Laboratory data

Q: What direction of the moments has been measured for PrSiRu (P4/nmm, of the Pr moments, by neutron diffraction, for Pr)?
A: along c.

Q: What direction of the moments has been measured for Cd2Os2O7 (Fd-3m, in an all-in/all-out pattern, at 160 K, by neutron diffraction, on a powder)?
A: along the local [111] axes.